{"compound": "AuBr6Cu", "space_group": "R-3, rhombohedral", "system": "biaxially strained by -1% in the (0001) plane", "method": "hybrid DFT (HSE06)", "calculated smallest direct gap [eV]": 0.393}
{"compound": "AlGeTe3", "space_group": "P-31m, trigonal", "method": "DFT (LDA)", "calculated smallest direct gap [eV]": 0.992}
{"compound": "LuScO4", "space_group": "Cm", "system": "on the lattice of LuYO4", "method": "hybrid DFT (HSE06)", "calculated smallest direct gap [eV]": 5.323}
{"compound": "CsKS", "space_group": "P4_2/mmc, tetragonal", "method": "WC", "calculated smallest direct gap [eV]": 1.971}
{"compound": "AlAs2Ga3InSb3", "space_group": "Cm, monoclinic", "system": "under 6 GPa pressure", "method": "DFT (r2SCAN)", "calculated smallest direct gap [eV]": 1.044}
{"compound": "lithium indium ditelluride", "space_group": "P-3m1, trigonal", "system": "+1.5% [11-20] uniaxial strain", "method": "DFT (PBEsol)", "remark": "doubtful: the gap is so narrow that the bands may be crossed or inverted", "calculated smallest direct gap [eV]": 0.900, "experimental value": "unstrained LiInTe2 (chalcopyrite, I-42d): band gap = 1.46 eV"}
{"compound": "RbSTl", "space_group": "P3m1, trigonal", "method": "DFT (PBEsol)", "calculated smallest direct gap [eV]": 1.581}
{"compound": "Al2BrIS2", "space_group": "Cm, monoclinic", "method": "DSH", "calculated smallest direct gap [eV]": 4.035}
{"compound": "Ge2H6O2S", "space_group": "Cmcm", "system": "-2.25% uniaxial strain along [010], other dimensions held", "method": "GW (G0W0@HSE06)", "calculated smallest direct gap [eV]": 5.716}
{"compound": "CdCN2", "space_group": "R-3m", "system": "-2.4% biaxial strain in the (0001) plane", "method": "vdW-DF-cx", "calculated smallest direct gap [eV]": 2.555}
{"compound": "CdHg2SeO6", "space_group": "P-1", "system": "(001) surface, 13.9 Å film", "method": "DFT (PBEsol)", "calculated smallest direct gap [eV]": 1.288}
{"compound": "Al2BaSe6Si", "space_group": "P1, triclinic", "system": "biaxially strained by +2.4% in the (010) plane", "method": "mTASK", "calculated smallest direct gap [eV]": 4.369}
{"compound": "elemental chlorine", "space_group": "Cmce, orthorhombic", "system": "under 6 GPa pressure", "method": "HSE06+D3", "calculated smallest direct gap [eV]": 4.198, "hole mass (harmonic mean over directions) [m_e]": 0.974}
{"compound": "Cd8S3SeTe4", "space_group": "P3m1, trigonal", "method": "LC-ωPBE", "calculated smallest direct gap [eV]": 5.553}
{"compound": "Ge2SiSn3", "space_group": "P3m1, trigonal", "method": "r2SCAN+rVV10", "remark": "doubtful: the gap is so narrow that the bands may be crossed or inverted", "calculated smallest direct gap [eV]": 0.067}
{"compound": "Cd5STe4", "space_group": "R3m", "method": "r2SCAN+D4", "calculated smallest direct gap [eV]": 0.728}
{"compound": "I2PbSeSr4", "space_group": "P2/m, monoclinic", "method": "rSCAN", "remark": "doubtful: the gap is so narrow that the bands may be crossed or inverted", "calculated smallest direct gap [eV]": 0.085}
{"compound": "1T-hafnium(IV) selenide", "method": "B1WC", "calculated smallest direct gap [eV]": 2.292, "experimental value": "smallest direct gap = 2.02 eV (1T, reflectivity)"}
{"compound": "brownmillerite-type In2O5Sr2", "system": "biaxially strained by -2.4% in the (100) plane", "method": "mBJ", "calculated smallest direct gap [eV]": 2.542}
{"compound": "S4Se2Sn2Zr", "space_group": "C2/m, monoclinic", "method": "DFT (PBEsol)", "calculated smallest direct gap [eV]": 0.343}
{"compound": "Ag2HgSSnTe3", "space_group": "Cm, monoclinic", "method": "DFT (r2SCAN)", "remark": "doubtful: the gap is so narrow that the bands may be crossed or inverted", "calculated smallest direct gap [eV]": 0.158}
{"compound": "B2Ga3P5", "space_group": "R3m, rhombohedral", "system": "constrained to the Ga3B2As5 lattice", "method": "DFT (r2SCAN)", "calculated smallest direct gap [eV]": 0.819}
{"compound": "orthorhombic perovskite yttrium indate", "system": "under biaxial strain of +3% in the (001) plane, other dimensions fixed", "method": "r2SCAN+D3(BJ)-ATM", "calculated smallest direct gap [eV]": 3.063}
{"compound": "In5GaP4Sb2", "space_group": "Pmm2", "method": "hybrid DFT (HSE06)", "calculated smallest direct gap [eV]": 0.566}